{"compound": "BaGe2Te5", "space_group": "I-42m", "method": "r²SCAN+rVV10", "formation enthalpy [eV atom⁻¹]": -0.45}
{"compound": "PbCl2-type BaF2", "system": "sodium replacing barium (NaBa), under the most favorable growth conditions for the defect", "method": "r²SCAN with HSE06 band edges", "remark": "further charges may be stable", "charge-state +1 formation energy (EF at the VB maximum) [eV]": 1.14, "charge-state -1 formation energy (EF at the VB maximum) [eV]": 2.90}
{"compound": "SrNbH5", "space_group": "Pnnm", "method": "r2SCAN meta-GGA", "V/N [Å³ per atom]": 11.1}
{"compound": "monoclinic Li2CO3", "method": "r²SCANh", "computed smallest direct gap [eV]": 7.05, "experiment": "optical gap = 7.5 eV (roughly, between 7.1 and 7.6 eV by the onset's assumed shape, at 295 K, by reflection electron energy loss spectroscopy)"}
{"compound": "TaWS2Se2", "system": "antimony replacing selenium (SbSe) (next to 1 Ta and 2 W) in a sheet, substitution level 1/12", "method": "r2SCAN meta-GGA", "near-Fermi-level density of states (DOS, window half-width ≈ 0.4 eV) [states/eV per atom]": 0.390}
{"compound": "Ba2Mg17", "space_group": "R-3m", "method": "r2SCAN meta-GGA", "ρλ along the worst axis [×10⁻¹⁶ Ω m²]": 23.5}
{"compound": "NpCo2Ge2", "space_group": "I4/mmm", "method": "DFT-LDA", "near-Fermi-level density of states (DOS, window half-width ≈ 0.2 eV) [states/eV per atom]": 2.121, "spin polarisation of the electronic states near the Fermi level [%]": 72.49, "largest single-site spin moment (m_max) [μ_B]": 3.289}
{"compound": "Na3AlAs2", "space_group": "Ibam", "system": "300 K", "method": "r2SCAN meta-GGA", "percentage ratio of third-order to harmonic forces under classical thermal sampling": 23, "100 × τ_4ph⁻¹/τ_total⁻¹ for heat-carrying modes": 18, "Wigner coherence term as a percentage of total κL": 17}
{"compound": "MgCo2Pb", "space_group": "P4/mmm", "system": "constrained to the MgCo2Sn lattice", "method": "mBEEF", "total magnetic moment per atom [μB/atom]": 0.32}
{"compound": "CsCe2Br6", "space_group": "P-31m", "method": "r²SCAN+U", "per-atom electron population of the occupied Cs(5p) states": 6.0, "centroid of the occupied Cs 5p PDOS (E_VBM = 0) [eV]": -10.78, "per-atom electron population of the occupied Ce(5d) states": 1.1, "centroid of the occupied Ce 5d PDOS (E_VBM = 0) [eV]": -5.64, "per-atom electron population of the occupied Ce(4f) states": 1.5, "centroid of the occupied Ce 4f PDOS (E_VBM = 0) [eV]": -0.81}
{"compound": "CuAl", "space_group": "C2/m", "method": "r2SCAN meta-GGA", "spectral reflectance R(λ) at 450 nm [%]": 71, "spectral reflectance R(λ) at 550 nm [%]": 70, "spectral reflectance R(λ) at 633 nm [%]": 67, "spectral reflectance R(λ) at 650 nm [%]": 67}
{"compound": "La2Zr2O7", "space_group": "C2/m", "system": "Cl on O's site, site 2c at 0 0 0.5", "method": "r²SCAN with HSE06 band edges", "photoluminescence linewidth at 300 K for recombination of a valence-band hole with the defect in charge state 0 [eV]": 0.65}
{"compound": "C12H11NO2S2", "space_group": "P-1", "method": "r²SCAN+rVV10", "per-atom electron population of the occupied N(2p) states": 3.6, "centroid of the occupied N 2p PDOS (E_VBM = 0) [eV]": -3.75, "per-atom electron population of the occupied S(3p) states": 3.7, "centroid of the occupied S 3p PDOS (E_VBM = 0) [eV]": -3.67}
{"compound": "Sc3AlO", "space_group": "Pm-3m", "method": "r²SCAN, from the optical spectrum", "free-carrier plasma energy [eV]": 3.72}
{"compound": "TlPb2SbO6", "space_group": "C2/c", "method": "r2SCAN meta-GGA", "per-atom electron population of the occupied Pb(6p) states": 0.9, "centroid of the occupied Pb 6p PDOS (E_VBM = 0) [eV]": -2.86, "per-atom electron population of the occupied Sb(5s) states": 0.7, "centroid of the occupied Sb 5s PDOS (E_VBM = 0) [eV]": -8.02, "per-atom electron population of the occupied Sb(5p) states": 1.1, "centroid of the occupied Sb 5p PDOS (E_VBM = 0) [eV]": -4.74}
{"compound": "SeO2", "space_group": "P4_12_12", "method": "DD-r²SCANH with spin-orbit coupling", "computed energy gap [eV]": 4.46}
{"compound": "Al5P2AsN2", "space_group": "I-4m2", "system": "pressurized to 6 GPa", "method": "r2SCAN meta-GGA", "lowest zone-center optical phonon frequency (negative if imaginary) [1/cm]": 79.01, "relative permittivity εr (electronic contribution, averaged over directions)": 7.074, "directionally averaged long-wavelength refractive index": 2.660}
{"compound": "Ag2ScAlTe4", "space_group": "I-4", "method": "r²SCAN+rVV10", "absolute value of the nuclear quadrupole coupling constant of aluminum [MHz]": 0.265, "frequency of the uppermost Al NQR line [MHz]": 0.079, "electric field gradient Vzz at Te [×10²¹ V/m²]": 17.8, "EFG asymmetry parameter η at the Te site": 0.52}
{"compound": "Pb2HgO2I2", "space_group": "C2/m", "method": "r²SCAN+rVV10", "V/N [Å³ per atom]": 25.6}
{"compound": "Zr4SiC2P", "space_group": "P-6m2", "method": "r2SCAN meta-GGA", "average net Bader charge per Zr atom [e]": 1.77, "average net Bader charge per Si atom [e]": -1.24, "average net Bader charge per C atom [e]": -2.14, "average net Bader charge per P atom [e]": -1.57}
{"compound": "K2LiGaF6", "space_group": "Fm-3m", "method": "GLLB-SC", "remark": "doubtful", "orientationally averaged effective hole mass (harmonic average) [mₑ]": 3.779}
{"compound": "TiPd7", "space_group": "P-6m2", "method": "r2SCAN meta-GGA", "computed energy gap [eV]": 0.00}
{"compound": "Y2C3", "space_group": "I-43d", "system": "conduction-band electrons", "method": "r²SCAN+SOC", "remark": "The undoped crystal's own electrons and holes change the coefficient by 10 μV/K or more up to 10²¹ per cm³ at 300 K, up to 10²¹ at 600 K and up to 10²¹ at 900 K, and the second set's often at heavier doping and lower temperature too. Those values hang on the overlap, and on giving electrons and holes the same relaxation time. r2SCAN can close a real gap. HSE06 gives these bands no gap", "thermopower S with 1e+18 carriers/cm³ at 900 K [uV/K]": -20, "thermopower S with 1e+19 carriers/cm³ at 900 K [uV/K]": -20, "thermopower S with 1e+20 carriers/cm³ at 900 K [uV/K]": -22, "thermopower S with 1e+21 carriers/cm³ at 900 K [uV/K]": -41}
{"compound": "RbKFeBr4", "space_group": "P-1", "method": "r²SCAN+U+rVV10 shifted to the HSE06 gap", "refractive index in the long-wavelength limit": 1.71, "clamped-ion dielectric permittivity ε(∞)": 2.92, "optical constant n at 589 nm": 1.74, "birefringence Δn at long wavelengths": 0.020, "589 nm birefringence": 0.021, "reciprocal dispersive power": 30}